First-principles data

At the r2SCAN meta-GGA level, NiMn5Ga2O12 (P-1) shows a mass density of 5.73 g/cm3 and a cohesive energy of the solid of 4.86 eV per atom.
At the r2SCAN+rVV10 level, Cl3 Ni1 Tl1 (Pm-3m, #221) shows a mass density of 5.62 g/cm3, a ΔE vs. competing phases of 33 meV per atom and a cohesive energy of the solid of 3.38 eV per atom.
At the r2SCAN+rVV10 level, Ba2 Ge2 O1 Sc2 (I4/mmm, #139) shows a net magnetization of 0.00 μB per atom.
At the r2SCAN meta-GGA level, Al1 Be4 Cu1 (F-43m, #216) shows a mean atomic volume of 9.5 Å^3/atom.
According to DFT (PBE), La3 Nb1 O6 (R-3c, #167) has a mean atomic volume of 14.2 Å^3/atom.
At the r2SCAN meta-GGA level, Mn1 Sn1 Te2 (I41/amd, #141) shows a maximum magnetic moment on an individual atom of 4.46 μ_B, a magnetization of 0.00 T and an energy by which FM order is favored over the best competing order of -29 meV per magnetic atom.
According to r2SCAN meta-GGA, Be4 O7 Te1 (F-43m, #216) has a mean atomic volume of 9.1 Å^3/atom. In experiments on it, the volume is 9.06 Å³/atom (diffraction).
At the DFT (PBEsol) level, AlAs (aluminum arsenide) (-2.4% biaxial strain in (110), no Poisson relaxation) shows a mean nearest-neighbour distance of 2.412 angstrom, a minimum first-shell coordination distance d_min of Al of 2.412 angstrom and a longest Al bond length in the first coordination shell of 2.424 angstrom.
At the DFT (PBEsol) level, tetragonal cesium superoxide shows a ΔH_f of -0.85 eV per atom. As measured, it has a formation enthalpy of -289.5 kJ/mol (single crystal, 298 K).
According to r2SCAN+rVV10, Re4Al11 (P-1) has a computed bandgap energy of 0.00 eV.
At the r2SCAN meta-GGA level, Ba1 O6 Os2 (P63/mcm, #193) shows a ΔH_f of -1.67 eV per atom.
According to the Bethe-Salpeter equation (on r2SCAN's bands, from HSE06's gap), Ca2 O6 Sr1 W1 (Pc, #7) (gap: HSE06) has an E_opt (lowest bright exciton, band gap from HSE06) of 3.98 eV.
According to an independent-particle absorption spectrum (r2SCAN, shifted to HSE06's gap), Cu1 N2 P1 (I-42d, #122) has an IPA optical dielectric constant of 5.37, a long-wavelength birefringence in the independent-particle approximation of 0.019, a long-wavelength refractive index (IPA) of 2.32, a V_d of 27.7, a spread in the absorption edge across light polarizations of 0.44 eV and a computed offset of the absorption edge above E_g of 0.55 eV.
According to r2SCAN meta-GGA, omega-phase titanium (strained +0.75% in shear between [11-20] and [0001]) has a computed bandgap energy of 0.00 eV. In experiments on unstrained Ti (P63/mmc), the band gap is 0 eV (a metal, no gap).
According to rVV10, Hf3ZrS8 (P-3m1) has a ΔH_f of -1.70 eV per atom.
At the DFT (PBEsol) level, B1 Ba1 Ga1 O4 (P3, #143) shows an e_33,max of 1.65 C m⁻², a maximum longitudinal piezoelectric coefficient d_33 of 72.4 pC/N, a maximum longitudinal piezoelectric voltage coefficient of 370.2 mV m/N, a maximum shear-mode piezoelectric charge coefficient of 65.9 pC/N, a hydrostatic charge constant (d_h) of 50.0 pC/N and a maximum electromechanical coupling coefficient k_t² of 48.2 %.
According to HSEsol, CuSiB6 (Aea2) has a ΔH_f of 0.00 eV per atom.
At the DFT (PBE) level, the (111) surface plane of fluorite-type bismuth dioxide (remark: perhaps lowered by a distortion) shows a surface formation energy of 0.31 J/m2.
At the r2SCAN+rVV10 level, Eu3 Li4 Sb4 (Immm, #71) shows a mass density of 6.03 g/cm3, a ΔE vs. competing phases of -6 meV per atom, a cohesive energy of the solid of 3.31 eV per atom and a Fermi-level density of states of 0.36 per eV per atom.
At the PET-MAD-S 1.6 (machine-learned potential) level, L11 PtCu (R-3m) (+2% biaxial strain in the (0001) plane) shows a minimum optical phonon frequency ω_min at the Γ point (imaginary modes negative) of 126.1 cm⁻¹.
According to r2SCAN meta-GGA, B9 Li9 Mg1 (Cm, #8) has a mean atomic volume of 10.4 Å^3/atom.
According to DFT (PBE), Eu1 Li2 S4 Si1 (I-42m, #121) has a mean atomic volume of 20.2 Å^3/atom.
At the r2SCAN meta-GGA level, Ca1 H2 Pd1 (P4/mmm, #123) shows a mean atomic volume of 12.0 Å^3/atom.
At the optB88-vdW level, the (10-10) surface plane of Al1 In1 O3 (P63/mmc, #194) (slab thickness = 5.6 Å) shows a surface IP of 6.35 eV.